Calculated properties

crystal, space group, case, functional, remark, result, measured
tetragonal LaCu2P2, I4/mmm, -, DFT-PBEsol, -, "resistivity times mean free path, ρλ (in the basal plane) 23.47 10⁻¹⁶ Ω m²; resistivity times mean free path, ρλ (along c) 10.25 10⁻¹⁶ Ω m²; Poisson's ratio (Hill average) 0.297; longitudinal speed of sound in a polycrystal 5.198 km/s; transverse speed of sound in a polycrystal 2.794 km/s; elastic Debye temperature 366.0 K", -
tetragonal Ta8Pt, I4/mmm, -, DFT (r2SCAN), -, elastic constant (C11) 328 GPa; elastic constant (C12) 163 GPa; elastic constant (C13) 171 GPa; elastic constant (C33) 305 GPa; elastic constant (C44) 83.2 GPa; elastic constant (C66) 94.4 GPa, -
monoclinic NaOsH2Cl8, C2/m, -, r2SCAN+rVV10, -, quadrupole coupling size (H) 0.150 MHz; highest NQR line (H) 0.114 MHz, -
orthorhombic ScAu4In, Cmmm, -, hybrid DFT (HSE06), -, computed band gap 0.00 eV, -
tetragonal gold, I4/mmm, -, DFT (r2SCAN), -, mean Bader basin volume (Au) 17.7 Å³, -
cubic K2LiGaF6, Fm-3m, Mg substitutional on Ga (Mg_Ga), r2SCAN with HSE06 band edges, further charges may be stable, emission width at 300 K (electron capture at charge 0) 1.02 eV, -
YbIn3, Pm-3m, -, LAK, -, volume 26.0 Å³ per atom, volume = 24.60 Å³/atom (diffraction)
monoclinic C10H18Cl2N2O4Zn, C2/c, -, r2SCAN+rVV10, -, energy above hull 120 meV/atom; cohesive energy 4.40 eV/atom; density 1.77 g/cm³, -
monoclinic Ba2Zn2AsPO, Cm, -, DFT (r2SCAN), -, bulk over shear modulus 1.69; longitudinal sound speed 4.30 km/s; transverse sound speed 2.47 km/s; mean sound speed 2.75 km/s; Debye temperature 291 K; minimum lattice thermal conductivity 0.65 W/(m K), -
Ag2GeSiTe4, Fmm2, holes, HSE06 with spin–orbit coupling, -, Seebeck coefficient at 300 K (doping 1e+18 per cm³) 403 μV/K; Seebeck coefficient at 300 K (doping 1e+19 per cm³) 214 μV/K; Seebeck coefficient at 300 K (doping 1e+20 per cm³) 87 μV/K; Seebeck coefficient at 300 K (doping 1e+21 per cm³) 46 μV/K, -
orthorhombic LaIn5, Immm, -, DFT (r2SCAN), -, plasma frequency 5.57 eV; rms Fermi velocity 8.57 ×10⁵ m/s; resistivity times mean free path 14.3 ×10⁻¹⁶ Ω m²; lowest plasma frequency 5.44 eV; highest plasma frequency 5.77 eV; resistivity times mean free path along best axis 13.6 ×10⁻¹⁶ Ω m², -
monoclinic Na2NbO2(AsO4), C2/c, -, DFT (r2SCAN), -, nearest neighbours (As–O) 1.66 Å; nearest neighbours (Nb–O) 1.78 Å; nearest neighbours (Na–O) 2.30 Å, -
rhombohedral CdInPS, R3m, "Mg substitutional on In (Mg_In), optimal growth conditions for forming the defect", r2SCAN+rVV10 with HSE06 band edges, -, formation energy with Fermi level at valence band top (charge 0) 1.97 eV; formation energy with Fermi level at valence band top (charge -1) 2.02 eV, -
orthorhombic cobalt(II) orthoborate, Pnnm, -, r2SCAN+U, -, volume 9.5 Å³ per atom, volume = 9.49 Å³/atom (diffraction)
orthorhombic rubidium hydroxide, Cmc21, -, DFT (r2SCAN), -, highest polar longitudinal frequency 3612 cm-1, -
monoclinic La4S4TeSe, C2/m, -, SG4, -, formation energy -1.95 eV per atom, -
triclinic Ca(H2PO4)2·H2O, P-1, "(010) surface plane, H termination above half a layer of O, H, O, H and O", r2SCAN+rVV10, -, outer atoms move out from slab middle (H) -0.99 Å, -
orthorhombic TiRh5, Cmmm, at a pressure of 15 GPa, vdW-DF3-opt2, -, density of states within about 0.2 eV of the Fermi level 1.017 states/eV per atom, -
hexagonal PdCu6Ge, P-6m2, -, DFT (r2SCAN), -, nearest neighbours (Cu–Cu) 2.54 Å; nearest neighbours (Cu–Ge) 2.60 Å; nearest neighbours (Pd–Cu) 2.60 Å, -
B2 iron monosilicide, -, +1% equibiaxial strain in (111), DFT (LDA), -, "energy relative to the unstrained cell 2.236 meV/atom; mean in-plane stress, positive in tension 4.228 GPa", -
rocksalt barium monotelluride, Fm-3m, at a pressure of 1 GPa, DFT (r2SCAN), -, computed smallest direct gap 2.297 eV, -
orthorhombic Li2NdReN4, Pmn21, -, DFT (r2SCAN), 4f levels left out, computed least direct gap 2.59 eV; computed band gap with spin-orbit coupling 2.57 eV; computed least direct gap with spin-orbit coupling 2.57 eV, -
tetragonal Ca2AuGa7, P4mm, -, DFT (r2SCAN), -, density 6.44 g/cm³, -
trigonal SrLaNi2As2, P-3m1, -, DFT (r2SCAN), -, permittivity at 633 nm (ε1) 1.5; permittivity at 633 nm (ε2) 14, -
orthorhombic BaBi5, Cmmm, -, r2SCAN+rVV10, -, absorption of a small sphere in water (400 to 700 nm) 12 μm²/μm³; absorption of a small sphere in water (700 to 1350 nm) 3.5 μm²/μm³, -
MgHfRhGa, F-43m, -, DFT (r2SCAN), -, formation energy -0.56 eV per atom, -
orthorhombic ZnAl3, Cmmm, -, DFT (r2SCAN), -, interband ε2 (3 eV) 8.5; interband ε2 (5 eV) 1.4, -
Pt4NiCu5, -, "(100) film, about 13 Å thick (on the ordered crystal's own axes), with Ag for the outermost Cu", DFT-PBEsol, -, mean distance to the nearest neighbour 2.558 Å; height between the outermost atoms 12.21 Å; distance from a replaced site to the nearest atom of the rest of the film 2.615 Å, -
monoclinic Pd5Pt2Cu4, C2/m, -, DFT (r2SCAN), -, nearest neighbours (Cu–Cu) 2.62 Å; nearest neighbours (Pd–Cu) 2.63 Å; nearest neighbours (Pt–Cu) 2.63 Å, -
orthorhombic YbCu2, Imma, -, DFT (r2SCAN), -, shear modulus 33.2 GPa; Young's modulus 87.2 GPa; Poisson ratio 0.31; density 9.57 g/cm³; hydrostatic bulk modulus 77.2 GPa; universal anisotropy index 0.23, -
I-42d SiO2(110) on I41/a SrZnF4(101), -, -, r2SCAN+rVV10, -, shortest distance across 1.60 Å, -
rhombohedral lithium hexafluorotantalate, R-3, S substitutional on F (S_F), r2SCAN with HSE06 band edges, further charges may be stable, transition level above valence band (+3/+1) 3.36 eV; transition level below conduction band (+3/+1) 5.25 eV; transition level above valence band (+1/0) 4.03 eV; transition level below conduction band (+1/0) 4.58 eV; transition level above valence band (0/-1) 5.65 eV; transition level below conduction band (0/-1) 2.96 eV, -